Simulation summary

Heusler HfAu2In | WC (remark: without LO-TO splitting) | highest zone-center phonon frequency 142 cm-1
chlorine (Cl) (space group P21/c, #14), P = 1.5 GPa | LDA (remark: without LO-TO splitting) | highest zone-center phonon frequency 430 cm-1; vs measured: Cl (Cmce) at ambient pressure: highest zone-centre phonon = 539 cm⁻¹ (Raman spectroscopy)
KLi2SbS4 (space group I-42m, #121) | r2SCAN (remark: without LO-TO splitting) | highest zone-center phonon frequency 383 cm-1
In5GaN6 (space group P31m) | r2SCAN (remark: without LO-TO splitting) | highest zone-center phonon frequency 620 cm-1
aluminum nitride (AlN) (space group I-43d, #220) | r2SCAN (remark: without LO-TO splitting) | highest zone-center phonon frequency 741 cm-1; vs measured: AlN (F-43m): highest zone-centre phonon = 646 cm⁻¹ (film, infrared spectroscopic ellipsometry)
Ti2NbSn (space group P4/mmm) | PET-OMat-S (machine-learned potential) (remark: without LO-TO splitting) | highest zone-center phonon frequency 247 cm-1
hexagonal GeSb4Te7 (space group P-3m1), +0.8% uniaxial strain along [1-100] | r2SCAN+rVV10 (remark: without LO-TO splitting) | highest zone-center phonon frequency 173 cm-1
intermetallic NiSn (space group P63/mmc, #194), uniaxial [0001] strain of +0.75% | PBEsol (remark: without LO-TO splitting) | highest zone-center phonon frequency 256 cm-1
Ag4AuSn (space group C2), -3.6% uniaxial strain along [001] | r2SCAN (remark: without LO-TO splitting) | highest zone-center phonon frequency 163 cm-1
RuOI2 (space group Immm) | rVV10 (remark: without LO-TO splitting) | highest zone-center phonon frequency 686 cm-1
intermetallic AgAu (space group Pmma, #51), lattice fixed to that of PdAu | PET-OMAD-S (machine-learned potential) (remark: without LO-TO splitting) | highest zone-center phonon frequency 195 cm-1
NiAl2 (space group Fm-3m) | r2SCAN (remark: without LO-TO splitting) | highest zone-center phonon frequency 319 cm-1
intermetallic NiCu2In4 (space group R-3m, #166), lattice fixed to that of NiAu2In4 | SevenNet-0 (machine-learned potential) (remark: without LO-TO splitting) | highest zone-center phonon frequency 177 cm-1
molybdenum germanide Mo2Ge (space group P4/nmm, #129), lattice fixed to that of Ti2Ge | HSE06 (remark: without LO-TO splitting) | highest zone-center phonon frequency 256 cm-1
CaGa2SiN4 (space group I-42m, #121), P = 3 GPa | r2SCAN (remark: without LO-TO splitting) | highest zone-center phonon frequency 852 cm-1
chromium nitride Cr3N (space group P6322, #182), biaxial ε∥ = -3%, (0001) plane | r2SCAN (remark: without LO-TO splitting) | highest zone-center phonon frequency 729 cm-1